{"formula": "trigonal WSiP3", "sg": "P-3m1", "xc": "r²SCAN", "shear modulus [GPa]": 32, "Young's modulus [GPa]": 78}
{"formula": "cubic GaNi6Ge", "sg": "Fm-3m", "xc": "r²SCAN", "shear modulus [GPa]": 99.4, "Young's modulus [GPa]": 257, "Poisson ratio": 0.29, "density [g/cm³]": 9.29, "hydrostatic bulk modulus [GPa]": 209, "universal anisotropy index": 0.40}
{"formula": "tetragonal In3TaHf4", "sg": "I4/mmm", "xc": "r²SCAN", "shear modulus [GPa]": 53.7, "Young's modulus [GPa]": 139, "Poisson ratio": 0.30, "density [g/cm³]": 12.2, "hydrostatic bulk modulus [GPa]": 115, "universal anisotropy index": 1.9}
{"formula": "orthorhombic YLaTe3", "sg": "Cmcm", "xc": "r2SCAN+rVV10", "shear modulus [GPa]": 22, "Young's modulus [GPa]": 58}
{"formula": "cubic Sc3Ge", "sg": "Pm-3m", "xc": "r²SCAN", "shear modulus [GPa]": 49, "Young's modulus [GPa]": 119}
{"formula": "tetragonal GaAgLa2", "sg": "P4/mmm", "xc": "r²SCAN", "shear modulus [GPa]": 22.8, "Young's modulus [GPa]": 60.1, "Poisson ratio": 0.32, "density [g/cm³]": 6.94, "hydrostatic bulk modulus [GPa]": 54.2, "universal anisotropy index": 0.41}
{"formula": "PbZnVO4(OH)", "sg": "Pnma", "xc": "r²SCAN", "shear modulus [GPa]": 37.9, "Young's modulus [GPa]": 99.4, "Poisson ratio": 0.31, "density [g/cm³]": 6.21, "hydrostatic bulk modulus [GPa]": 85.7, "universal anisotropy index": 0.26, "experiment": "density 6.2 g/cm³ (descloizite)"}
{"formula": "Mg3Ni2Rh", "sg": "P-3m1", "xc": "r²SCAN", "shear modulus [GPa]": 63.3, "Young's modulus [GPa]": 159, "Poisson ratio": 0.26, "density [g/cm³]": 5.80, "hydrostatic bulk modulus [GPa]": 109, "universal anisotropy index": 0.44}
{"formula": "rock-salt NaF", "sg": "Fm-3m", "xc": "r²SCAN", "shear modulus [GPa]": 35.5, "Young's modulus [GPa]": 87.5, "Poisson ratio": 0.23, "density [g/cm³]": 2.88, "hydrostatic bulk modulus [GPa]": 54.5, "universal anisotropy index": 0.32, "experiment": "shear modulus 31 GPa (rocksalt), Young's modulus 77 GPa (polycrystal, 298 K), Poisson's ratio 0.24 (single crystal, 300 K, isotropic average of handbook single-crystal elastic constants), density 2.78 g/cm³ (villiaumite), bulk modulus 46.5 GPa (rocksalt, 293 K)"}
{"formula": "Sr2Zn2As3", "sg": "C2/m", "xc": "r²SCAN", "shear modulus [GPa]": 36.8, "Young's modulus [GPa]": 90.3, "Poisson ratio": 0.23, "density [g/cm³]": 5.25, "hydrostatic bulk modulus [GPa]": 54.5, "universal anisotropy index": 0.20}
{"formula": "PbAlIO6", "sg": "P312", "xc": "r²SCAN", "shear modulus [GPa]": 53.4, "Young's modulus [GPa]": 138, "Poisson ratio": 0.29, "density [g/cm³]": 6.27, "hydrostatic bulk modulus [GPa]": 105, "universal anisotropy index": 0.97}
{"formula": "Ba3Ge2Se7", "sg": "P21/c", "xc": "r2SCAN+rVV10", "shear modulus [GPa]": 15, "Young's modulus [GPa]": 39}
{"formula": "Hf4GaN2", "sg": "P63/mmc", "xc": "r²SCAN", "shear modulus [GPa]": 111, "Young's modulus [GPa]": 277}
{"formula": "tetragonal AuBaGe3", "sg": "I4mm", "xc": "r²SCAN", "shear modulus [GPa]": 39.2, "Young's modulus [GPa]": 99.0, "Poisson ratio": 0.26, "density [g/cm³]": 8.06, "hydrostatic bulk modulus [GPa]": 69.1, "universal anisotropy index": 0.09}
{"formula": "orthorhombic Mo2UO8", "sg": "Pban", "xc": "r²SCAN", "shear modulus [GPa]": 69, "Young's modulus [GPa]": 179}
{"formula": "hexagonal CrCa3N3", "sg": "P63/m", "xc": "r²SCAN", "shear modulus [GPa]": 45.7, "Young's modulus [GPa]": 114, "Poisson ratio": 0.25, "density [g/cm³]": 3.12, "hydrostatic bulk modulus [GPa]": 75.2, "universal anisotropy index": 0.05}